Compound & Space group & System & Method & Remark & Result & measured \\
\hline
Fm-3m NaH(100) on R-3c Al2O3(0001) & - & - & r2SCAN+rVV10 & - & work per unit area to separate the interface into two free surfaces 1.40 J/m2; shortest interatomic distance across the interface 1.62 angstrom; interfacial dipole -1.66 eV & - \\
K2TlGa3F12 & R-3m & - & r²SCAN & - & V$_{zz}$ at the Ga nucleus -9.69 ×10²¹ V/m²; asymmetry parameter η of the Ga EFG tensor 0.05; magnitude of the Ga quadrupole coupling constant 40.1 MHz; highest pure quadrupole resonance frequency of gallium 20.0 MHz & - \\
CdAlSbSe & R3m & at 300 K & r2SCAN+rVV10 & - & phonon frequency below which 50% of the heat is carried 39 cm⁻¹; phonon frequency below which 90% of the heat is carried 82 cm⁻¹ & - \\
Sc$_3$AgAl$_3$Si$_2$ & P$\bar{6}$2m, hexagonal & - & r²SCAN & - & CIE L* 78; CIELAB red-green coordinate a* 0.00; b* -1; CIE 1976 a,b chroma 1 & - \\
Sc$_5$AsTe$_5$ & C2/m, monoclinic & - & r2SCAN+rVV10 & - & interband part of Im ε(ω) at a photon energy of 0.5 eV 5.9; interband part of Im ε(ω) at a photon energy of 0.75 eV 8.6; interband part of Im ε(ω) at a photon energy of 1 eV 5.8; interband part of Im ε(ω) at a photon energy of 1.25 eV 4.6; interband part of Im ε(ω) at a photon energy of 1.5 eV 4.2; interband part of Im ε(ω) at a photon energy of 2 eV 7.0 & - \\
Co$_2$FePdSe$_6$ & R3, rhombohedral & - & r²SCAN & - & computed bandgap 0.00 eV & - \\
ScSb3Te6 & R-3m & Sn on Sb's site, in the growth that favours it most & r2SCAN+rVV10 with HSE06 band edges & further charges may be stable & defect formation energy with E$_F$ halfway between the VBM and CBM 0.10 eV & - \\
SnS$_2$(0001) [P$\bar{3}$m1]/Ca$_2$AsI(0001) [R$\bar{3}$m] & - & - & r2SCAN+rVV10 with HSE06 band edges & - & valence band offset ΔE$_v$ (positive if lower in Ca$_2$AsI) -1.79 eV; conduction band offset ΔE$_c$ (positive if lower in Ca$_2$AsI) -1.62 eV & - \\
YSe(100) [Fm$\bar{3}$m]/NaBiO$_3$(0001) [R$\bar{3}$] junction & - & - & r2SCAN+rVV10 & this method failed a lab check: work of separation & work per unit area to separate the interface into two free surfaces 4.96 J/m2 & - \\
K$_2$Na$_3$AuO$_4$ & C2/m, monoclinic & - & r²SCAN & - & formation energy per atom -1.23 eV atom⁻¹ & - \\
NbPt$_7$ & C2/m, monoclinic & - & r²SCAN & - & average Bader volume of Nb 11.3 Å³; average Bader volume of Pt 16.1 Å³ & - \\
Ni$_3$Zn$_2$Ga$_2$ & R$\bar{3}$m, rhombohedral & - & r²SCAN & - & dip position in the reflection spectrum 440 nm; reflectance at the dip 36 % & - \\
Y$_4$GeSb$_2$Se & P2/m, monoclinic & - & r2SCAN+rVV10 & - & bulk modulus K 70 GPa & - \\
rock-salt InP & Fm-3m & - & GFN1-xTB (tight binding) & - & average volume per atom 20.1 Å³ per atom & InP (F-43m): volume = 25.41 Å³/atom (diffraction) \\
BaCuCrTe$_3$(010) surface & P2$_1$/m, monoclinic & 8.4-Å-thick slab & HISS & - & largest single-site spin moment (m$_{max}$) 3.661 μB & - \\
Na$_3$GaSe$_3$ & P2$_1$/c, monoclinic & - & r2SCAN+rVV10 & - & V$_{zz}$ at the Ga nucleus 4.65 ×10²¹ V/m²; asymmetry parameter η of the Ga EFG tensor 0.73; magnitude of the Ga quadrupole coupling constant 19.2 MHz; highest pure quadrupole resonance frequency of gallium 10.4 MHz & - \\
SrAgHg$_2$F$_8$ & I$\bar{4}$m2, tetragonal & - & r²SCAN & - & net magnetic moment μ 0.08 μB per atom & - \\
Zr5Pb3 & P63/mcm & - & PET-MAD (a learned potential that was trained on r2SCAN), at its own relaxed structure and not DFT's & - & formation energy per atom -0.38 eV atom⁻¹ & formation enthalpy = -404 kJ/mol (by direct synthesis calorimetry) \\
CaPdZnGa2 & I-4m2 & - & r²SCAN & - & CIE L* 85; CIELAB red-green coordinate a* -4; b* 16; CIE 1976 a,b chroma 16 & - \\
CoNi2Pd & R3m & - & r²SCAN & - & interband part of Im ε(ω) at a photon energy of 0.5 eV 94; interband part of Im ε(ω) at a photon energy of 0.75 eV 53; interband part of Im ε(ω) at a photon energy of 1 eV 51; interband part of Im ε(ω) at a photon energy of 1.25 eV 40; interband part of Im ε(ω) at a photon energy of 1.5 eV 35; interband part of Im ε(ω) at a photon energy of 2 eV 23 & - \\
CdSnCl$_6$(10$\bar{1}$0) surface & R$\bar{3}$, rhombohedral & 9.0-Å-thick slab & HSE & - & surface ionization energy 8.42 eV & - \\
Rb2YBiS4 & P2/m & - & r2SCAN shifted to the HSE06 gap + spin-orbit coupling & - & n$_∞$ 2.47; high-frequency dielectric constant ε$_∞$ 6.12; real part of the complex refractive index at 589 nm 2.75; optical birefringence (λ → ∞) 0.210; 589 nm birefringence 0.322; absorption threshold for vertical transitions at α = 1 μm⁻¹ 2.44 eV & - \\
C$_{22}$H$_{28}$Br$_2$N$_4$O$_2$PtS$_2$ & P$\bar{1}$, triclinic & - & r2SCAN+rVV10 & - & average Bader volume of Br 35.6 Å³ & - \\
Ti$_4$Co$_5$Ni & P4/mmm, tetragonal & - & r²SCAN & - & μ_0M_s 0.31 T; spin polarisation P(E$_F$) 8 % & - \\